S [P3221]
functional: r2SCAN+rVV10
remark: without LO-TO splitting
top zone-centre optical mode: 505 cm^-1
measured: S (orthorhombic S8, Fddd): highest zone-centre phonon = 470 cm⁻¹ (powder, Raman)

strontium hexaboride (SrB₆) [Pm3̄m]
functional: r2SCAN
ratio of bulk to shear moduli (K/G): 1.28
longitudinal sound velocity v_L: 9.52 km/s
shear-wave speed c_s: 5.89 km/s
average speed of sound: 6.50 km/s
Debye temperature: 883 K
minimum lattice thermal conductivity: 2.5 W/(m·K)
measured: Debye temperature = 889 K